{"compound": "Li2MnHfF8", "space_group": "I-4", "method": "r2SCAN+U", "remark": "the magnetic order is undecided", "largest atomic moment [μB]": 4.36, "magnetisation [T]": 0.45, "lead of parallel spins over the best other order [meV per magnetic atom]": 0.0}
{"compound": "Ta4VAs3P2", "space_group": "P63/mmc", "method": "r²SCAN", "density [g/cm³]": 10.67, "energy above competing phases [meV/atom]": 15, "cohesive energy [eV/atom]": 5.97, "states at Fermi level [per eV per atom]": 0.16}
{"compound": "SrGa4As4", "space_group": "P-3m1", "system": "temperature: 300, grain: 50", "method": "Boltzmann equation in PET-MAD, on a structure that the potential relaxed and DFT didn't", "mean lattice thermal conductivity at 300 K by the Boltzmann equation in a learned potential [W/(m K)]": 10.57, "lattice thermal conductivity in its best direction at 300 K by the Boltzmann equation in a learned potential [W/(m K)]": 11.63, "lattice thermal conductivity in its worst direction at 300 K by the Boltzmann equation in a learned potential [W/(m K)]": 8.44, "ratio of the best direction's lattice thermal conductivity to the worst's at 300 K by the Boltzmann equation in a learned potential": 1.38, "mean lattice thermal conductivity with one isotope of each element at 300 K by the Boltzmann equation in a learned potential [W/(m K)]": 10.70, "mean width of the phonons, as a share of their frequency, at 300 K by the Boltzmann equation in a learned potential [%]": 0.8}
{"compound": "thorium nitride chloride", "space_group": "P4/nmm", "experiment": "band gap 3.79 eV (UV-vis diffuse reflectance)", "method": "HSE", "calculated band gap [eV]": 3.62}
{"compound": "Hf2Pt2Sn", "space_group": "P4/mbm", "method": "GGA-PBE", "energy of formation [eV/atom]": -0.90}
{"compound": "NaSiBO4", "space_group": "P63", "method": "r2SCAN+rVV10", "lowest optical vibration at Γ [cm⁻¹]": 74, "highest vibration at Γ, with the longitudinal shift [cm⁻¹]": 1182}
{"compound": "ordered Ta0.5Nb0.5N", "space_group": "P4/mmm", "method": "r²SCAN", "energy of formation [eV/atom]": -1.04}
{"compound": "Li9U2S8", "space_group": "R-3m", "method": "r²SCAN", "remark": "the magnetic order is undecided", "net moment [μB/atom]": 0.27}
{"compound": "PtAs2", "space_group": "Pa-3", "experiment": "formation enthalpy -176 kJ/mol, or -0.607 eV per atom (at 298 K, from decomposition pressures by torsion effusion)", "method": "WC", "remark": "doubtful: it includes the strain energy of another functional's geometry", "energy of formation [eV/atom]": -0.46}
{"compound": "AlN", "space_group": "F-43m", "experiment": "AlN (F-43m): smallest direct gap 5.93 eV (film, spectroscopic ellipsometry)", "method": "HSE", "calculated least direct gap [eV]": 5.55}
{"compound": "wurtzite BP", "space_group": "P63mc", "experiment": "BP (sphalerite, F-43m): Debye temperature 980 K (approximate)", "method": "GGA-PBEsol", "longitudinal speed of sound in a polycrystal [km/s]": 11.37, "transverse speed of sound in a polycrystal [km/s]": 7.390, "elastic Debye temperature [K]": 1067}
{"compound": "Ti2ZrC3", "space_group": "I4/mmm", "method": "LDA (VWN)", "density of states within about 0.2 eV of the Fermi level [states/eV per atom]": 0.143}
{"compound": "BN", "space_group": "F-43m", "system": "-1% biaxial strain in the (111) plane", "experiment": "BN (hexagonal (layered), P63/mmc): smallest direct gap 6.42 eV (film, 300 K, photocurrent excitation spectroscopy)", "method": "non-SCC DFTB (tight binding)", "calculated smallest direct gap [eV]": 8.760}
{"compound": "L12 PtCu3", "system": "+0.75% biaxial strain in the (111) plane", "method": "r²SCAN", "remark": "without LO-TO splitting", "top optical phonon [cm-1]": 231}
{"compound": "scandium metaphosphate", "space_group": "R32", "experiment": "ScP3O9 (I-43d): density 2.53 g/cm³ (calculated from X-ray cell)", "method": "r²SCAN", "density [g/cm³]": 2.67, "cohesive energy [eV/atom]": 5.69}
{"compound": "TiRhP", "space_group": "Pnma", "method": "GGA-PBEsol", "density [g/cm³]": 7.49, "states at Fermi level [per eV per atom]": 0.17}
{"compound": "Na2Ag2GeO4", "space_group": "Pban", "method": "r²SCAN", "volume [Å³/atom]": 17.2}
{"compound": "BaZnSbF", "space_group": "P4/nmm", "method": "HSE", "net moment [μB/atom]": 0.00}
{"compound": "BaRe2O8", "space_group": "I-4", "method": "r2SCAN, of the electrons alone, at long wavelengths", "refractive index": 1.659, "birefringence": 0.034}
{"compound": "lithium aluminum disulfide", "space_group": "Pmc21", "method": "derived from G0W0 with the Bethe-Salpeter equation (from r2SCAN)", "calculated mismatch between the optical gap and 5.2 eV [eV]": 0.09}
{"compound": "NiGeS", "space_group": "Pmn21", "method": "r²SCAN", "density [g/cm³]": 5.97, "cohesive energy [eV/atom]": 4.24, "states at Fermi level [per eV per atom]": 0.141}
{"compound": "Ba2YBiO6", "space_group": "R-3", "method": "GGA-PBEsol", "Fröhlich coupling α of the electrons": 2.10, "binding of the electrons' large polaron [meV]": 107.2, "Fröhlich coupling α of the holes": 5.67, "electronic permittivity behind the polarons": 4.86, "static permittivity behind the polarons": 26.3, "mean energy of the longitudinal polar phonons [meV]": 50}
{"compound": "PbCdSe2", "space_group": "R-3m", "method": "PET-OMAD-S (machine-learned potential)", "energy of formation [eV/atom]": -0.50}
{"compound": "Zn2In2Te5", "space_group": "C2", "method": "r²SCAN", "calculated band gap [eV]": 1.35}
{"compound": "YMnO3", "space_group": "P21/c", "experiment": "YMnO3 (hexagonal P6_3cm, P63cm): ordered moment 3 μB (for Mn, approximate value, below Neel temperature, neutron diffraction); YMnO3 (hexagonal, P63cm): saturation moment per atom 0.04 μB (in a saturating field, average per Mn over oxygen-deficient strained film on Al2O3 with coexisting ferromagnetic and antiferromagnetic regions, SQUID magnetometry)", "method": "r2SCAN+U+rVV10", "largest atomic moment [μB]": 3.22, "magnetisation [T]": 0.00, "lead of parallel spins over the best other order [meV per magnetic atom]": -49.1}
{"compound": "YbGaAl", "space_group": "P-3m1", "method": "phonons alone in r2SCAN, at 300 K", "mean free path of electrons at 300 K in r2SCAN [nm]": 23.3}
{"compound": "aluminum monoselenide", "space_group": "C2/m", "system": "nanosheet, 1 layer", "method": "SevenNet-l3i5+D3(BJ) (machine-learned potential)", "cleavage energy [J/m2]": 0.29}
{"compound": "rock-salt TiN", "space_group": "Fm-3m", "experiment": "volume 9.51 Å³/atom (diffraction)", "method": "r²SCAN", "volume [Å³/atom]": 9.5}
{"compound": "ordered Hg0.5Zn0.5S", "space_group": "P3m1", "system": "on the lattice of HgZnSe2", "method": "GGA-PBE", "lowest optical phonon at the zone centre (negative if imaginary) [cm⁻¹]": 43.93}
{"compound": "LuPd2In", "space_group": "Fm-3m", "system": "on the lattice of ScPd2In", "method": "GGA-PBEsol", "mean distance to the nearest neighbour [Å]": 2.808, "mean distance from the Lu site to its 8 nearest neighbours [Å]": 2.808}
{"compound": "BaCdSbP", "space_group": "P4/nmm", "method": "GGA-PBEsol", "density [g/cm³]": 6.13, "states at Fermi level [per eV per atom]": 0.10}
{"compound": "AgPt", "space_group": "P4/mmm", "method": "GGA-PBE", "remark": "doubtful: the cell and its end members may not have kept one structure", "energy of mixing from Pt and Ag in the Fm-3m structure [meV/atom]": 50.66}